With r²SCAN, we obtain for the (310) facet of Hf4N4Ti (space group I4/m) a WF of 2.69 eV.

With GGA-PBEsol, we obtain for ilmenite-type NiO3Ti a cell volume per atom of 9.8 Å^3/atom. In the lab, it shows a volume of 10.11 Å³/atom (diffraction).

Calculations on Fe4Ir5Ni (space group C2/m) with r²SCAN yield a cell volume per atom of 13.2 Å^3/atom.

Calculations on Ni2CoMn3(PO4)6 (space group P1) with r2SCAN+U yield a convex hull distance ΔE_hull of 40 meV per atom and a mass density of 3.64 g cm⁻³.

Calculations on Ta2V3Mo (space group R-3m) with r²SCAN yield a resistivity–mean free path product along the worst axis of 25.8 ×10⁻¹⁶ Ω m².

With HSE, we obtain for Fr3Rb(TeO3)2 (space group P-3m1) a computed electronic band gap of 4.56 eV.

With r²SCAN, we obtain for MgP (space group P4_2/mnm) an electric field gradient (EFG) Vzz at magnesium nuclei of -0.56 ×10²¹ V/m², an EFG asymmetry (Mg) of 0.00, a magnitude of the Mg quadrupole coupling constant of 2.69 MHz, a highest zero-field quadrupole resonance frequency of the Mg nuclei of 0.808 MHz, an electric field gradient (EFG) Vzz at phosphorus nuclei of 11.1 ×10²¹ V/m² and an EFG asymmetry (P) of 0.05.

With r²SCAN, we obtain for Ge2Pd2Y (space group I4/mmm) an Y 4d contribution to N(EF) in states per eV per Y atom of 0.70, a Pd 4d contribution to N(EF) in states per eV per Pd atom of 0.35, a Ge 4s contribution to N(EF) in states per eV per Ge atom of 0.046 and a Ge 4p contribution to N(EF) in states per eV per Ge atom of 0.35.